{"compound": "Ti2FeIn", "space_group": "P4/mmm", "method": "DFT (r2SCAN)", "cell volume per atom [Å3/atom]": 16.5}
{"compound": "CsO2F2", "space_group": "C2/m", "method": "DFT (PBEsol)", "ΔE_f [eV per atom]": -1.09}
{"compound": "MgVF6", "space_group": "C2/m", "method": "r²SCAN+U", "electron effective mass [m0]": 15.00}
{"compound": "ZrTi2Ru", "space_group": "P4/mmm", "method": "DFT (r2SCAN)", "intraband plasma frequency [eV]": 4.44, "root-mean-square Fermi velocity [×10⁵ m/s]": 3.89, "ρλ [×10⁻¹⁶ Ω m²]": 10.0, "min. plasma freq. [eV]": 3.69, "ħω_p (max) [eV]": 4.77, "electrical resistivity times electron mean free path (ρ·λ) for transport along the best axis [×10⁻¹⁶ Ω m²]": 8.58}
{"compound": "Co3MnSe4", "space_group": "Cm", "method": "r²SCAN+rVV10", "maximum atomic magnetic moment μ_max [μB]": 4.29, "magnetisation μ_0M [T]": 0.14}
{"compound": "HfSeH2", "space_group": "I4mm", "method": "DFT (r2SCAN)", "ΔE_f [eV per atom]": -0.82}
{"compound": "AgIn2Te3At", "space_group": "Cm", "method": "r²SCAN+rVV10", "mean Bader atomic volume of silver [Å3]": 25.7, "mean Bader atomic volume of indium [Å3]": 24.7, "mean Bader atomic volume of tellurium [Å3]": 43.0, "mean Bader atomic volume of astatine [Å3]": 51.5}
{"compound": "LiAgZnF6", "space_group": "P4_2nm", "method": "r²SCAN shifted to the HSE06 gap", "ordinary refractive index at 589 nm": 2.11, "real part of the refractive index for E ∥ c at 589 nm": 2.02}
{"compound": "Ca2PN3", "space_group": "Cmce", "system": "(001)-oriented surface, 5.6 Å thick", "method": "hybrid DFT (HSE06)", "calculated E_g (direct) [eV]": 3.142}
{"compound": "ScMgPd4Ga2", "space_group": "R-3m", "method": "DFT (r2SCAN)", "energy width ΔE of the hyperbolic window [eV]": 0.00, "mean imaginary part of the interband dielectric function from 800 to 2500 nm": 28}
{"compound": "hexagonal MnTe", "system": "(10-10)-oriented surface, Te termination above 2 Mn, from the bulk band edges", "experimental value": "MnTe (P63mc): surface ionisation energy 5 eV (film, UPS work function plus XPS valence-band maximum)", "method": "hybrid DFT (HSE06)", "VBM depth below vacuum [eV]": 5.54}
{"compound": "IrWTe4", "space_group": "Cm", "method": "r²SCAN+rVV10", "electron effective mass [m0]": 1.20}
{"compound": "Mg3Cu4Al", "space_group": "I4/mmm", "method": "DFT (r2SCAN)", "density of states within about 0.2 eV of the Fermi energy [states/eV per atom]": 0.227}
{"compound": "In2PSb", "space_group": "Cm", "method": "PET-OMAD-S (machine-learned potential)", "Debye temperature derived from elastic moduli [K]": 221.7}
{"compound": "NbNiPd6", "space_group": "Fmmm", "method": "DFT (r2SCAN)", "C11 [GPa]": 304, "C12 [GPa]": 161, "C13 [GPa]": 115, "C22 [GPa]": 263, "C23 [GPa]": 178, "C33 [GPa]": 300}
{"compound": "Y3VPt12", "space_group": "P4/mmm", "method": "DFT (r2SCAN)", "shear elastic modulus [GPa]": 81.4, "Young's modulus E [GPa]": 215, "Poisson's coefficient ν": 0.32, "ρ_calc [g cm⁻³]": 16.6, "bulk modulus [GPa]": 198, "universal anisotropy factor A_U": 0.27}
{"compound": "In2Zr2TiS6", "space_group": "C2/m", "method": "hybrid DFT (HSE06)", "maximum magnitude of the atomic-sphere moment μ(Ti) [μB]": 0.97}
{"compound": "Y2SbO2", "space_group": "I4/mmm", "method": "DFT (r2SCAN)", "interband ε_2 at 0.5 eV": 0.94, "interband ε_2 at 0.75 eV": 0.26, "interband ε_2 at 1 eV": 0.10, "interband ε_2 at 1.25 eV": 0.05, "interband ε_2 at 1.5 eV": 0.06, "interband ε_2 at 2 eV": 0.07}
{"compound": "triclinic bikitaite (LiAlSi2O6·H2O)", "method": "DFT (r2SCAN)", "remark": "signs depend on the cell's orientation", "frequency-doubling coefficient d12 [pm/V]": 0.03, "frequency-doubling coefficient d23 [pm/V]": 0.02, "frequency-doubling coefficient d31 [pm/V]": 0.01, "frequency-doubling coefficient d14 [pm/V]": 0.01}
{"compound": "NaY2AgSe4", "space_group": "P2/m", "method": "DFT (r2SCAN)", "unit-cell edge length a [Å]": 7.144, "length of lattice vector b [Å]": 4.132, "c [Å]": 7.148, "ρ_calc [g cm⁻³]": 5.226, "mean nearest-neighbour distance [Å]": 2.888, "cell angle beta (conventional cell) [degrees]": 109.8}
{"compound": "LiNiH3", "space_group": "Pm-3m", "method": "DFT (r2SCAN)", "volume-specific absorption cross-section σ_abs/V of a small sphere in H₂O (400–700 nm) [μm²/μm³]": 47, "volume-specific absorption cross-section σ_abs/V of a small sphere in H₂O (700–1350 nm) [μm²/μm³]": 7.9}
{"compound": "LaNiCuAl", "space_group": "R3m", "system": "(10-11)-oriented surface, a half layer of Al termination above Ni", "method": "DFT (r2SCAN)", "work function Φ [eV]": 3.90}
{"compound": "ScAlSe3", "space_group": "Ama2", "method": "r²SCAN+rVV10", "remark": "without LO-TO splitting", "highest Γ-point phonon frequency [cm-1]": 407}
{"compound": "Cs3EuSb2O6", "space_group": "P-3m1", "method": "DFT (r2SCAN)", "energy above hull (E_hull) [meV/atom]": 0.0, "atomization energy per atom [eV per atom]": 4.18, "ρ_calc [g cm⁻³]": 5.40, "ΔE_f with SOC [eV per atom]": -1.989}
{"compound": "SiP", "system": "2D form, bilayer, parallel stacking, P over Si", "method": "vdW-DF3-opt2", "bilayer binding energy [J/m^2]": 0.320}
{"compound": "CaTe2", "space_group": "Pa-3", "system": "temperature: 300, mass of: Ca, mass: 173.0", "method": "Boltzmann equation in PET-MAD, on a structure that the potential relaxed and DFT didn't, with Ca's mass set to 173", "MLIP-BTE ⟨κ_l⟩ at 300 K with one element assigned a different mass [W/(m K)]": 0.75, "largest eigenvalue of the κ_l tensor at 300 K (Peierls–Boltzmann equation, machine-learned force field, mass of one species rescaled) [W/(m K)]": 0.75, "smallest eigenvalue of κ_lat (MLIP, phonon BTE, T = 300 K, one element's mass altered) [W/(m K)]": 0.75, "ratio of maximum to minimum directional lattice thermal conductivity at 300 K from the Boltzmann transport equation with a machine learning potential and a modified atomic mass for one element": 1.00, "mean lattice thermal conductivity κ_l at 300 K from Boltzmann transport using an ML potential, with all elements monoisotopic and one assigned a different mass [W/(m K)]": 0.75, "MLIP-BTE average phonon linewidth normalized by frequency at 300 K with mass substitution on one element [%]": 3.74}
{"compound": "Cs2SnAs2", "space_group": "Ibam", "method": "HSE06 + spin-orbit coupling", "a-axis electrical conductivity per relaxation time σ/τ of the undoped material at 900 K [×10¹⁸ per Ω m s]": 0.00011, "intrinsic b-axis conductivity normalised by the relaxation time τ at 900 K [×10¹⁸ per Ω m s]": 0.00010, "undoped electrical conductivity over relaxation time along the c axis at 900 K [×10¹⁸ per Ω m s]": 0.00047}
{"compound": "MnFe", "space_group": "Cmmm", "method": "DFT (r2SCAN)", "remark": "doubtful: it relaxed to a cell whose proportions differ from the given one's by over 8%", "lowest zone-center optical phonon frequency (negative if imaginary) [cm-1]": 133.9}
{"compound": "CsSrPuBr6", "space_group": "P-31c", "method": "r²SCAN+rVV10", "m*_DOS (electrons) [m0]": 15, "N_C (300 K) [per cm³]": 1.5e+21, "CB1–CB2 separation within the CBM spin channel [eV]": 0.00, "separation between E_c↑ and E_c↓ [eV]": 1.68, "valence-band density-of-states effective mass [m0]": 21, "hole effective density of states (Nv) at 300 K [per cm³]": 2.5e+21}
{"compound": "a-Ta2O5-HfO2 (molar ratio 90.5:9.5)", "method": "r²SCAN+rVV10", "remark": "a learned potential made the glass", "Cahill-Watson-Pohl minimum thermal conductivity at T = 300 K [W/(m K)]": 0.80, "Cahill-Pohl minimum thermal conductivity at high temperature [W/(m K)]": 0.86, "P-wave velocity V_P [km/s]": 4.20, "transverse acoustic velocity [km/s]": 2.35}
{"compound": "Ba3Er4O9", "space_group": "R32", "method": "hybrid DFT (HSE06)", "remark": "4f levels left out", "calculated minimum direct energy gap [eV]": 4.76}
{"compound": "LuMnSi", "space_group": "Pnma", "method": "r²SCAN + spin-orbit coupling", "μ_orb of Lu (spins ∥ a) [μB]": 0.000}